First-principles data

| Formula | Space group | Case | Theory | Remark | Result | observed |
|---|---|---|---|---|---|---|
| Ag3Ga3Sn | No. 194 | - | r2SCAN | - | imaginary part of the dielectric constant due to interband transitions at 0.5 eV 156; imaginary part of the dielectric constant due to interband transitions at 0.75 eV 82; imaginary part of the dielectric constant due to interband transitions at 1 eV 63; imaginary part of the dielectric constant due to interband transitions at 1.25 eV 50; imaginary part of the dielectric constant due to interband transitions at 1.5 eV 35; imaginary part of the dielectric constant due to interband transitions at 2 eV 19 | - |
| Si-terminated Ti3SiC2(0001)/CuZn(110) interface | - | - | r2SCAN+rVV10 | - | ideal work of separation 2.86 J/m²; effective work of adhesion min(W_sep, 2γ_metal) 2.86 J/m²; contact angle 39 degrees; interface distance d_int 1.91 angstrom | - |
| Cd2Zn2S3Te | R3m | -1% biaxial strain in the (0001) plane | r2SCAN | - | a-axis length 4.035 angstrom; c lattice constant 41.13 angstrom; theoretical density 4.978 g/cc; average nearest-neighbor distance 2.436 angstrom; shortest S–neighbor distance in the first coordination shell 2.320 angstrom; distance from S to its farthest first-shell neighbor 2.520 angstrom | - |
| VSe2 | No. 42 | - | r2SCAN+rVV10 shifted to the HSE06 gap | - | refractive index at 589 nm for light polarized along a 3.87; n (E ∥ b, λ = 589 nm) 3.44; refractive index for 589 nm light polarised parallel to the c-axis 3.94 | - |
| Y3Mg3Ir2Cu | No. 189 | - | r2SCAN | - | imaginary part of the dielectric constant due to interband transitions at 3 eV 12; imaginary part of the dielectric constant due to interband transitions at 5 eV 4.7 | - |
| Ni8ZnP2 | No. 2 | - | r2SCAN | - | unscreened plasma energy of the conduction electrons 3.29 eV; lowest of the three principal unscreened plasma energies 2.70 eV; lowest-energy plasmon 18.95 eV; plasmonic FOM (−Re ε/Im ε) at 633 nm 0.26; solar absorptance αs (opaque) 40 %; T_lum (film thickness 10 nm) 28 % | - |
| Li3NpSb2Se6 | C2/m | - | r2SCAN | - | volume per atom 24 A^3/atom | - |
| Sr3Ce2UAs6 | No. 12 | - | r2SCAN+rVV10 | - | Sr 4d contribution to N(EF) in states per eV per Sr atom 0.015; Ce 5d contribution to N(EF) in states per eV per Ce atom 0.012; Ce 4f contribution to N(EF) in states per eV per Ce atom 5.32; U 6d contribution to N(EF) in states per eV per U atom 0.008; U 5f contribution to N(EF) in states per eV per U atom 0.040; As 4s contribution to N(EF) in states per eV per As atom 0.00 | - |
| CaNiCo2O6 | No. 63 | temperature: 300 | Boltzmann equation in PET-MAD, on a structure that the potential relaxed and DFT didn't | - | relative weight of the Wigner coherence term in κ_lat at 300 K (BTE with an ML interatomic potential) 1.00 %; relative contribution of four-phonon processes to the scattering of heat-carrying modes at 300 K, from the Boltzmann transport equation with a machine-learned potential 5.0 %; phonon mean free path at which the normalized cumulative κL reaches 0.5 (BTE with an MLFF, T = 300 K) 36.9 nm; lattice thermal conductivity κa at 300 K (Boltzmann transport, ML potential) 37.87 W/m·K; MLIP-based phonon thermal conductivity in the b direction at 300 K from Boltzmann transport theory 36.95 W/m·K; phonon thermal conductivity along the c axis at 300 K from the BTE with an ML potential 7.49 W/m·K | - |
| MgTi11B24 | No. 166 | dilute Mg dopant | r2SCAN | - | impurity solution enthalpy -0.17 eV; dissolution energy per dopant atom at saturation 0.37 eV; dopant relaxation volume 1.9 Å^3; dopant–vacancy binding energy -0.23 eV | - |
| Ta5Ru6Cu | No. 71 | - | r2SCAN | - | modulus of rigidity 85.1 GPa; elastic modulus 231 GPa; Poisson ratio 0.36; theoretical density 14.3 g/cc; hydrostatic bulk modulus 266 GPa; AU 0.64 | - |
| ZrGeO4 | No. 119 | - | rigid-ion Morse (force field) | doubtful: it relaxed to a cell whose proportions differ from the given one's by over 8% | volume per atom 12 A^3/atom | ZrGeO4 (I41/a): volume 10.41 Å³/atom (diffraction) |